Simulation summary

orthorhombic CaCdCu₄O₆ [Pmm2], under biaxial strain of -3% in the (100) plane by GGA-PBEsol (remark: without LO-TO splitting) -> highest-frequency Γ mode without LO–TO splitting 619 cm⁻¹
hexagonal WC by r²SCAN (remark: without LO-TO splitting) -> highest-frequency Γ mode without LO–TO splitting 620 cm⁻¹
Mn2FeReO6 [P21/c] by PBEsol+U (remark: without LO-TO splitting) -> highest-frequency Γ mode without LO–TO splitting 725 cm⁻¹
rhombohedral CoNi₂Sn₄ [R-3m] by MACE-MPA-0 (machine-learned potential) (remark: without LO-TO splitting) -> highest-frequency Γ mode without LO–TO splitting 202 cm⁻¹
monoclinic HfZrS₄ [P2/m] by r2SCAN+D3(BJ) (remark: without LO-TO splitting) -> highest-frequency Γ mode without LO–TO splitting 345 cm⁻¹
tetragonal CaAl₃Au₄ [P4/mmm] by GGA-PBEsol (remark: without LO-TO splitting) -> highest-frequency Γ mode without LO–TO splitting 268 cm⁻¹
orthorhombic CuInZrS₃ [Cmcm] by r²SCAN (remark: without LO-TO splitting) -> highest-frequency Γ mode without LO–TO splitting 339 cm⁻¹
fluorite CdF₂ by r2SCAN+rVV10 (remark: without LO-TO splitting) -> highest-frequency Γ mode without LO–TO splitting 320 cm⁻¹ [lab value: highest zone-centre phonon = 315 cm⁻¹ (300 K, Raman scattering)]
cubic MoRhCoCu [F-43m] by MACE-MPA-0 (machine-learned potential) (remark: not the ground state; without LO-TO splitting) -> highest-frequency Γ mode without LO–TO splitting 195 cm⁻¹
trigonal LiInTe₂ [P-3m1], under an applied pressure of 4 GPa by r²SCAN (remark: without LO-TO splitting) -> highest-frequency Γ mode without LO–TO splitting 282 cm⁻¹
hexagonal SrPdO₃ [P6₃22] by r2SCAN+D3(BJ) (remark: without LO-TO splitting) -> highest-frequency Γ mode without LO–TO splitting 621 cm⁻¹
trigonal In₂Te [P-3m1] by HSE (remark: without LO-TO splitting) -> highest-frequency Γ mode without LO–TO splitting 111 cm⁻¹
trigonal W₂MoSe₆ [P3m1] by r2SCAN+rVV10 (remark: without LO-TO splitting) -> highest-frequency Γ mode without LO–TO splitting 355 cm⁻¹
tetragonal Ag₄TiTe₄ [I-42m] by HISS+SOC (remark: without LO-TO splitting) -> highest-frequency Γ mode without LO–TO splitting 259 cm⁻¹
trigonal B₃GaN₄ [P3m1] by N12 (remark: without LO-TO splitting) -> highest-frequency Γ mode without LO–TO splitting 1246 cm⁻¹
NaLiTa2S4 [P-3m1], -1.5% biaxial strain in the (0001) plane by HSE (remark: without LO-TO splitting) -> highest-frequency Γ mode without LO–TO splitting 440 cm⁻¹
tetragonal CdHgZn₂Se₄ [P-42m], strained +4.5% in shear between [110] and [001] by GGA-PBEsol (remark: without LO-TO splitting) -> highest-frequency Γ mode without LO–TO splitting 205 cm⁻¹
cubic ZrAuGa [F-43m] by DFT-LDA (remark: without LO-TO splitting) -> highest-frequency Γ mode without LO–TO splitting 204 cm⁻¹
tetragonal SrSnO3 [I4/mcm] by r²SCAN (remark: has imaginary modes; without LO-TO splitting) -> highest-frequency Γ mode without LO–TO splitting 772 cm⁻¹
SiH3Br [Cmc21], at 4 GPa by DFT-LDA (remark: doubtful: it relaxed to a cell whose proportions differ from the given one's by over 8%; without LO-TO splitting) -> highest-frequency Γ mode without LO–TO splitting 2261 cm⁻¹
orthorhombic In₅As₃SO₂ [Pmm2], ε_[100] = -0.8%, uniaxial by PET-OMat-S (machine-learned potential) (remark: without LO-TO splitting) -> highest-frequency Γ mode without LO–TO splitting 469 cm⁻¹
orthorhombic Cd₃ZnTe₄ [Amm2], ε_[100] = -3%, uniaxial by r²SCAN (remark: without LO-TO splitting) -> highest-frequency Γ mode without LO–TO splitting 162 cm⁻¹
cubic ScMnNi₄ [F-43m] by HSE (remark: without LO-TO splitting) -> highest-frequency Γ mode without LO–TO splitting 355 cm⁻¹
CdCl3 [C2] by GGA-PBEsol (remark: without LO-TO splitting) -> highest-frequency Γ mode without LO–TO splitting 288 cm⁻¹
tetragonal MoGe [P4/nmm] by r²SCAN (remark: doubtful: the smearing may have much effect on the result; without LO-TO splitting) -> highest-frequency Γ mode without LO–TO splitting 251 cm⁻¹
MAX-phase Mo₂GaC, ε_[1-100] = +1%, uniaxial by GGA-PBEsol (remark: without LO-TO splitting) -> highest-frequency Γ mode without LO–TO splitting 629 cm⁻¹
tetragonal PdCu₄ [I4/m] by GGA-PBEsol (remark: without LO-TO splitting) -> highest-frequency Γ mode without LO–TO splitting 233 cm⁻¹
Li7TaO6 [R3] by GGA-PBEsol (remark: without LO-TO splitting) -> highest-frequency Γ mode without LO–TO splitting 741 cm⁻¹
tetragonal Y₃Fe₂Zn [P4/mmm] by GGA-PBEsol (remark: doubtful: it relaxed to a cell whose proportions differ from the given one's by over 8%; without LO-TO splitting) -> highest-frequency Γ mode without LO–TO splitting 181 cm⁻¹
ScPtCo2 [P4/mmm], at 10 GPa by r²SCAN (remark: without LO-TO splitting) -> highest-frequency Γ mode without LO–TO splitting 304 cm⁻¹
orthorhombic In₄PAsSb₂ [Pmm2] by optPBE-vdW (remark: without LO-TO splitting) -> highest-frequency Γ mode without LO–TO splitting 264 cm⁻¹
orthorhombic Mg₂SnGeN₄ [Pmn2₁] by r2SCANh (remark: without LO-TO splitting) -> highest-frequency Γ mode without LO–TO splitting 747 cm⁻¹